Calculated properties

| compound | space group | system | method | volume [Å³/atom] | lab value |
|---|---|---|---|---|---|
| UHI2 | R3m | - | r²SCAN+rVV10 | 28.3 | - |
| alpha-V2O5 | Pmmn | - | r²SCAN+rVV10 | 12.3 | volume 12.91 Å³/atom (diffraction) |
| tellurite (tellurium dioxide) | - | at 8 GPa | rev-vdW-DF2 | 13.4 | TeO2 (Pbca) at ambient pressure: volume 15.36 Å³/atom (diffraction) |
| Lu5 Si3 | P6₃/mcm | - | DFT-r2SCAN | 22.4 | volume 22.35 Å³/atom (diffraction) |
| Pb4 S1 Se1 Te2 | Pmm2 | - | LC-ωPBE | 30.6 | - |
| NiSi | Pmmn | - | DFT-PBEsol | 11.3 | NiSi (Pnma): volume 12.10 Å³/atom (diffraction) |
| Sc3Ni3Zn | Cmcm | - | DFT-r2SCAN | 15.9 | - |
| Ba11Sr4MgO16 | I4/mmm | - | r²SCAN0 | 19.4 | - |
| La10Te19 | P42/n | - | r²SCAN+rVV10 | 32.6 | - |
| In4Sb3Se | I-42m | - | r²SCAN+SOC | 35.1 | - |
| Cd1 Mg4 Te6 Zn1 | Cm | - | DFT-r2SCAN | 33.1 | - |
| Ti5Mo2Rh | Pbam | - | DFT-r2SCAN | 15.9 | - |